First-principles data

Ni3InN [Pm-3m, cubic]
functional: AM05
volume per atom: 11 Å^3/atom

hcp Ag [P63/mmc], +1% biaxial strain in the (0001) plane
functional: GGA-PBEsol
lowest zone-centre optic mode frequency (negative when imaginary): 75.62 cm⁻¹
phonon-induced electrical resistivity parallel to the basal plane at 300 K: 2.214 μΩ cm
phonon-limited resistivity along the c axis at 300 K: 1.999 μΩ cm
λ: 0.173
average distance an electron travels between collisions at 300 K: 41.19 nm
experimental value: unstrained Ag (Fm-3m): resistivity = 1.6 μΩ cm (bulk), resistivity = 1.6 μΩ cm (300 K), electron–phonon coupling constant = 0.13 (recommended thermodynamic lambda)

ordered GaTe0.5Se0.5 [P3m1, trigonal], two-dimensional (2D) nanosheet, thickness of 2 layers
functional: MACE-MPA-0+D3(BJ) (machine-learned potential)
cleavage energy: 0.4 J m⁻²

KHgF3 [Pmma, orthorhombic]
functional: r²SCAN
density ρ: 5.97 g/cm³
cohesive energy per atom: 2.97 eV per atom

LaSe2 [P2_1/c, monoclinic]
functional: r2SCAN+rVV10
lattice thermal conductivity along the least conductive direction at 300 K (BTE, r2SCAN): 2.29 W/m-K
proportion of κ_lat due to interband phonon tunnelling at 300 K (r2SCAN with vdW interactions): 7 %
r2SCAN+vdW average phonon linewidth-to-frequency ratio at 300 K: 1.3 %
max-to-min anisotropy ratio of the phonon thermal conductivity at 300 K from r²SCAN BTE calculations: 1.18
thermal-conductivity-weighted median phonon mean free path at 300 K from r2SCAN BTE calculations: 18.2 nm
isotope-pure κph at T = 300 K, averaged over directions (BTE, r2SCAN): 2.56 W/m-K

ZrCl2 [Pnma, orthorhombic]
functional: GGA-PBE
formation energy from the elements: -1.7 eV per atom
experimental value: ZrCl2 (phase not stated): formation enthalpy = -502 kJ/mol (298.15 K)

RbKGe2Cl6 [Pc, monoclinic]
functional: HSE
calculated band-gap energy: 3.5 eV

C49-TiSi2(0 0 1) slab, film 3.6 angstroms in thickness
functional: GGA-PBE
density of states within about 0.2 eV of the Fermi energy: 0.721 states/eV per atom

InI [Cmcm]
functional: PET-OMAD-S (machine-learned potential)
Hill-averaged shear modulus GH: 9.83 GPa
Hill Young's modulus EH: 25.07 GPa
Voigt-Reuss-Hill Poisson ratio ν_VRH: 0.276
longitudinal sound velocity vl (polycrystalline): 2.336 km/s
transverse sound velocity vt of the polycrystalline aggregate: 1.300 km/s
Debye temperature from elastic constants: 132.4 K

Cs2RhH5 [P4/mmm]
functional: HSE
calculated band-gap energy: 2.0 eV

ZrSn2O6 [Pnnm]
functional: HSE
calculated band-gap energy: 3.6 eV

KClO4·H2O [P1]
functional: r2SCAN+rVV10
volume per atom: 12 Å^3/atom

NaYSe2 [R-3m, rhombohedral], -1.6% (0001) biaxial strain
functional: GGA-PBEsol
(0001) out-of-plane strain: 1.258 %

V3Co3Ni17P6 [R3m]
functional: r²SCAN
formation energy from the elements: -0.4 eV per atom

TbNi3B2 [P6/mmm, hexagonal]
functional: r²SCAN
volume per atom: 11 Å^3/atom

NaCu4FeO8 [F-43m, cubic]
functional: r²SCAN
volume per atom: 10 Å^3/atom

Ba6Pd [P21/m]
functional: r²SCAN
density ρ: 3.87 g/cm³
cohesive energy per atom: 2.52 eV per atom
D(EF): 0.77 per eV per atom

Zr6ReTe2 [P-62m, hexagonal]
functional: GGA-PBEsol
logarithmically averaged phonon energy ħω_log: 11.6 meV
clean-limit London penetration depth: 84 nm
clean-limit coherence length: 36 nm
superconducting gap variation over the Fermi surface: 42 %
λ × mean-squared phonon energy: 176 meV²

MgGe2As2 [I4_1/amd, tetragonal]
functional: r²SCAN
density ρ: 4.33 g/cm³
cohesive energy per atom: 3.27 eV per atom
D(EF): 0.134 per eV per atom

K3La2Sb3 [Cmcm, orthorhombic]
functional: r2SCAN+rVV10
density ρ: 3.73 g/cm³
energy above the convex hull of competing phases: 223 meV/atom
cohesive energy per atom: 3.26 eV per atom

rhombohedral MoS2, two-dimensional (2D) nanosheet, 1L
functional: SevenNet-0+D3(BJ) (machine-learned potential)
cleavage energy: 0.5 J m⁻²

NbRuPtCu [P4mm, tetragonal]
functional: GGA-PBEsol
density of states within about 0.2 eV of the Fermi energy: 0.327 states/eV per atom
mean Fermi velocity ⟨vF⟩: 3.477 10⁵ m/s
Hill-averaged shear modulus GH: 84.98 GPa
Hill Young's modulus EH: 228.5 GPa
C11: 312.4 GPa
C12: 245.4 GPa

CaNi2Ge2 [I4/mmm, tetragonal]
functional: r²SCAN
density ρ: 6.15 g/cm³
energy above the convex hull of competing phases: -43 meV/atom
cohesive energy per atom: 4.39 eV per atom
D(EF): 0.58 per eV per atom

TiPtS2Se2 [P-3m1, trigonal], P dopant on a S site, substitution level 1/8
functional: rev-vdW-DF2
density of states within about 0.4 eV of the Fermi energy: 0.305 states/eV per atom

PbHCl [P4/nmm, tetragonal]
functional: GGA-PBEsol
lowest zone-centre optic mode frequency (negative when imaginary): 29.37 cm⁻¹

w-BN
functional: GGA-PBEsol
calculated minimum vertical band gap: 8.263 eV
experimental value: BN (hexagonal (h-BN), P63/mmc): smallest direct gap = 6.45 eV (film, doped, 300 K, photocurrent excitation spectroscopy)

CaAgSb [P6_3mc, hexagonal]
functional: r2SCAN+rVV10
density ρ: 6.08 g/cm³
energy above the convex hull of competing phases: 6 meV/atom
cohesive energy per atom: 3.53 eV per atom

LiCrO2 [P4/mmm, tetragonal]
functional: r2SCAN+U
volume per atom: 8 Å^3/atom
experimental value: LiCrO2 (R-3m): volume = 8.76 Å³/atom (diffraction)

WSSe [R3m], sheet, 2 layers
functional: PBE+D3(BJ)
cleavage energy: 0.6 J m⁻²

fluorite-type LuH2 [Fm-3m], at 4 GPa
functional: GGA-PBE
density of states within about 0.2 eV of the Fermi energy: 0.188 states/eV per atom
mean Fermi velocity ⟨vF⟩: 7.319 10⁵ m/s

BaMgSbF [P4/nmm, tetragonal]
functional: r2SCAN+rVV10
density ρ: 4.90 g/cm³
energy above the convex hull of competing phases: -34 meV/atom
cohesive energy per atom: 4.15 eV per atom

Li4Cd5As5 [R3m, rhombohedral]
functional: r2SCAN, from the Fermi surface
average plasma frequency: 2.10 eV